Computed values

Task: estimate the r2SCAN with HSE06 band edges result for a crystalline W/amorphous HfO2 stack, with 2 O/nm² at the interface (remark: a learned potential made the glass; doubtful).
Answer: barrier height Φ_Bp 3.904 eV

Q: What does r2SCAN meta-GGA give for orthorhombic intermetallic Fe3GaAl2 (#47)?
A: The calculated energy gap is 0.00 eV.

Q: What does r2SCAN meta-GGA give for cubic intermetallic DyCu2In (#225)?
A: The interband ε_2 at 0.5 eV is 16, the interband ε_2 at 0.75 eV is 21, the interband ε_2 at 1 eV is 27, the interband ε_2 at 1.25 eV is 23, the interband ε_2 at 1.5 eV is 19 and the interband ε_2 at 2 eV is 16.

Task: estimate the DFT (PBEsol) result for monoclinic InSb3P2As2 (#8) (on the lattice of InGa3P2As2).
Answer: lowest zone-center optical phonon frequency (negative if imaginary) 20.78 cm⁻¹

Q: What does r2SCAN meta-GGA give for tetragonal intermetallic CaLaMg (#129)?
A: The (ρλ)_max (worst transport axis) is 22.5 ×10⁻¹⁶ Ω m² and the transport spin polarization is -10 %.

Task: estimate the DFT (PBEsol) result for monoclinic ZnCdSSe (#8) (-1% biaxial strain in the (001) plane) (remark: doubtful).
Answer: static ε_r 9.9

Task: estimate the r2SCAN meta-GGA result for V6AuSn (Pm-3).
Answer: interband ε_2 at 3 eV 18 and interband ε_2 at 5 eV 7.7

Q: What does DFT (PBEsol) give for trigonal chromium(III) selenide (Cr2Se3) (#163)?
A: The electronic density of states near the Fermi level (within about 0.4 eV) is 0.365 states/eV per atom, the spin polarisation near the Fermi level is 72.83 % and the highest spin moment of any atom is 2.965 μ_B.
In experiments on Cr2Se3 (R-3), the ordered moment is 2.6 μB (for Cr, 6.5 K, quoted from the magnetic structure study of Adachi et al.).

Q: What does r2SCAN meta-GGA give for La2MgZn3In4 (P-4m2)?
A: The La 5d orbital occupancy per atom is 2.3, the occupied La 5d band centre relative to E_F is -1.88 eV, the La 4f orbital occupancy per atom is 0.1, the occupied La 4f band centre relative to E_F is -1.25 eV, the Zn 3d orbital occupancy per atom is 9.9 and the occupied Zn 3d band centre relative to E_F is -7.49 eV.

Q: What does r2SCAN with HSE06 band edges give for substitutional carbon on the phosphorus site (C_P) in monoclinic Ba3Si4P6 (#11) (site 4f at 0.29 0.0 0.18)?
A: The zero-phonon line energy E_ZPL for capture of an electron by the defect with charge 0 is 0.75 eV, the relaxation energy for electron capture in charge state 0 is 0.55 eV, the avg. phonon energy (e⁻ capture at q = 0) is 35 meV, the Huang–Rhys factor (lower bound) for electron capture in the 0 charge state is 15.7 and the classical electron capture barrier ΔE_b (initial charge 0) is 0.02 eV.

Q: What does r2SCAN+U give for hexagonal zinc vanadium oxide (Zn2V3O8) (#186)?
A: The Zn 3d orbital occupancy per atom is 9.9, the occupied Zn 3d band center relative to the valence band maximum is -5.24 eV, the V 3d orbital occupancy per atom is 2.9, the occupied V 3d band center relative to the valence band maximum is -3.65 eV, the O 2p orbital occupancy per atom is 5.0 and the occupied O 2p band center relative to the valence band maximum is -4.03 eV.

Task: estimate the AM05, Reuss's bound, as under hydrostatic pressure result for alpha-bismuth triborate (#5) (remark: it relaxed far from the starting structure).
Answer: B_0 28 GPa
As measured, BiB3O6 (C2) has a bulk modulus of 38 GPa (high-pressure powder XRD).

Task: estimate the r2SCAN meta-GGA result for tetragonal magnesium zirconium platinum antimonide (MgZrPt2Sb2) (#122).
Answer: band gap pressure coefficient 55.4 meV/GPa, calculated dE_g/d ln V -6.76 eV, calculated volume deformation potential of the minimum direct band gap -6.76 eV and incompressibility K 122 GPa

Task: estimate the r2SCAN meta-GGA result for TaV4Sb4 (I4/m).
Answer: (ρλ)_max (worst transport axis) 72.6 ×10⁻¹⁶ Ω m²

Q: What does r2SCAN meta-GGA give for orthorhombic Li2CuBrCl2 (#36)?
A: The energy above the ground-state hull is 40 meV per atom, the cohesive energy E_c is 3.30 eV per atom and the D_calc is 2.97 g/cm3.

Q: What does r2SCAN+rVV10 give for tetragonal BaSbTe2F (#129)?
A: The energy above the ground-state hull is 39 meV per atom, the cohesive energy E_c is 3.91 eV per atom, the D_calc is 5.85 g/cm3 and the ΔH_f (incl. SOC) is -1.721 eV per atom.